Simulation summary

[r²SCAN+rVV10] amorphous Zn70In30 oxide (remark: a learned potential made the glass): mass density = 6.028 g/cm3, E-modulus = 93.548 GPa, avg. CN of cations = 4.539, average nearest-neighbor bond length = 2.047 angstrom, energy of formation ΔEf = -1.600 eV per atom
[r²SCAN+rVV10] CdCs3Br5 (space group I4/mcm, #140): bulk elastic modulus = 14 GPa
[r²SCAN] Y2Pd9In (space group P4/mmm): bulk elastic modulus = 144 GPa
[r²SCAN+rVV10 shifted to the HSE06 gap] Ac2NdNa3Se6 (space group C2/m, #12): refractive index (589 nm, 36° from c) = 2.37, index of refraction along b at a wavelength of 589 nm = 2.51, 589 nm refractive index along an indicatrix axis inclined at 47° to a = 2.51
[r²SCAN] Zn2Mg3Sr (space group P6/mmm, #191): bulk elastic modulus = 39 GPa
[r²SCAN+rVV10] Bi2CaTe4 (space group R-3m, #166), 300 K: frequency ω at which the normalized cumulative κL of 100 nm grains reaches 50% = 38 cm-1, frequency ω at which the normalized cumulative κL of 100 nm grains reaches 90% = 87 cm-1
[r²SCAN] Ni2InGa5 (space group Immm): zz component of the Ni electric-field-gradient tensor in its principal axis system = -1.03 ×10²¹ V/m², Ni-site field-gradient asymmetry parameter = 0.54, magnitude of CQ(Ni) = 4.04 MHz, highest NQR transition frequency for Ni = 2.12 MHz, zz component of the In electric-field-gradient tensor in its principal axis system = 23.6 ×10²¹ V/m², In-site field-gradient asymmetry parameter = 0.14
[rVV10] Te4Sb3AsCl4 (space group Cm), -1% biaxial strain in the (001) plane (remark: without LO-TO splitting): highest optical phonon frequency at Γ = 198 cm-1
[r²SCAN] Gd3As2Bi (space group P-3m1, #164): atomic volume = 28 Å3/atom
[r²SCAN+rVV10] Ba3BPS7 (space group Pnma): upper limit of the phonon spectrum = 870 cm-1, average phonon wavenumber = 241 cm-1, TD derived from the average phonon frequency = 463 K, maximum phonon gap = 231 cm-1, zero-point energy = 44.9 meV per atom, constant-volume specific heat capacity at 298 K = 0.380 J/g·K
[MACE-MPA-0 (machine-learned potential)] Rh2S3 (space group Pbcn): ΔHf = -0.4 eV per atom; vs lab value: formation enthalpy = -260 kJ/mol (298 K, thermochemical tables)
[r²SCAN] Mg3N2 (space group Ia-3): ρ = 2.74 g/cm3, atomisation energy per atom = 3.86 eV per atom; vs lab value: density = 2.71 g/cm³ (cubic, 298 K), cohesive energy = 439.58 kcal/mol (0 K)
[r²SCAN + SOC] Sb4O5Br2 (space group P21/c), electrons: Seebeck coefficient at 600 K and a carrier concentration of 1e+18 cm⁻³ = -599 μV/K, Seebeck coefficient at 600 K and a carrier concentration of 1e+19 cm⁻³ = -402 μV/K, Seebeck coefficient at 600 K and a carrier concentration of 1e+20 cm⁻³ = -221 μV/K, Seebeck coefficient at 600 K and a carrier concentration of 1e+21 cm⁻³ = -95 μV/K
[r²SCAN] NiErSi3(010) (space group Cmmm, #65), outermost layer 2 Si, subsurface Ni: isotropic surface stress f (tensile positive) = 3.4 N/m
[r²SCAN+U] NiAg2O3 (space group P-3m1, #164): logarithmic derivative of the magnetic moment with respect to volume = 0.59, B = 158 GPa
[r²SCANh] WNa3O4Cl (space group P4/nmm, #129): ΔHf = -2.3 eV per atom
[r²SCAN] Hf3Fe2Ru (space group P4/mmm): zz component of the Fe electric-field-gradient tensor in its principal axis system = -0.01 ×10²¹ V/m², zz component of the Ru electric-field-gradient tensor in its principal axis system = 0.10 ×10²¹ V/m², Ru-site field-gradient asymmetry parameter = 0.00, magnitude of CQ(Ru) = 1.12 MHz, highest NQR transition frequency for Ru = 0.335 MHz
[r²SCAN+rVV10] La2O3(0001) [P-3m1]/Sc2Si2O7(010) [C2/m] interface: ideal work of separation (W_sep) = 1.49 J/m², shortest nearest-neighbor distance across the interface = 2.07 angstrom, interfacial dipole energy = -0.0658 eV
[r²SCAN with HSE06 band edges] BaCu2SnS4 (space group P3121), Sb on Sn's site: number of unpaired electrons in the +1 charge state = 0.00, number of unpaired electrons in the 0 charge state = 1, number of unpaired electrons in the -1 charge state = 0.00
[r²SCAN with HSE06 band edges] film of largely disordered AuLa on Al2O3 (remark: a learned potential made the glass; doubtful): p-type SBH = 4.939 eV
[r²SCAN] Pt3Ge (space group Cmcm, #63): real part of the dielectric function at 633 nm = -2.9, ε2 at 633 nm = 22
[r²SCAN+rVV10] AlBi2ScO6 (space group P2_1/c, #14), Si_Bi, sublattice concentration 1/8: net spin magnetic moment per cell = 1 Bohr magnetons
[mBEEF] CoAg2SiTe4 (space group I-42m, #121), ε_biax = +2.4% in the (001) plane (remark: doubtful: the gap is so narrow that the bands may be crossed or inverted): calculated electronic band gap = 0.1 eV
[r²SCAN] alpha-quartz beryllium difluoride: Kurtz–Perry effective second-harmonic generation coefficient dKP = 0.04 pm/V, largest nonlinear optical coefficient d with fundamental and second harmonic polarised in the same direction = 0.06 pm/V, Miller coefficient = 0.075 pm/V
[r²SCAN+rVV10] Sc4GeS2 (space group Cmcm, #63): magnetic moment per atom = 0.0 Bohr magnetons per atom
[r²SCAN+U] ScFe2Ba3O9 (space group P-3m1, #164): density of states at the Fermi level = 0.25 per eV per atom
[HSE06] Sc2TeSe2 (space group Immm, #71), Mg_Sc: (0/-1) acceptor level above the valence band = 0.00 eV, (0/-1) acceptor level below the conduction band = 1.34 eV
[r²SCAN] BiInPd6 (space group P4/mmm, #123): intraband plasma frequency = 2.56 eV, rms electron group velocity at EF = 5.36 ×10⁵ m/s, electrical resistivity times electron MFP = 43.4 ×10⁻¹⁶ Ω m², smallest intraband plasma frequency = 2.46 eV, largest principal value of ωp = 2.60 eV, resistivity scaling figure of merit ρλ for the best axis = 42.0 ×10⁻¹⁶ Ω m²
[MACE-MPA-0 (machine-learned potential)] In2Ga3N2As3 (space group Imm2) (remark: doubtful: it relaxed to a cell whose proportions differ from the given one's by over 8%): wavenumber of the lowest-lying optical phonon at the Brillouin zone centre (negative if imaginary) = 36.88 cm-1
[r²SCAN with HSE06 band edges] cuprite-type disilver oxide: Fermi-level limit for hole doping measured upward from the top of the valence band = -0.39 eV, EC − EF at the n-type dopability limit = -0.48 eV
[HSE06] Sr3Ge2O7 (space group I4/mmm): calculated electronic band gap = 3.4 eV
[HSE06] nickelous nitrate (space group P2_1/c, #14), temperature: 300: proportion of heat-carrying phonon scattering due to 4-phonon interactions at 300 K (Peierls-Boltzmann equation, HSE06 hybrid functional) = 37.7 %, mean free path above which phonons carry half of the heat at 300 K (Boltzmann transport, HSE06) = 10.5 nm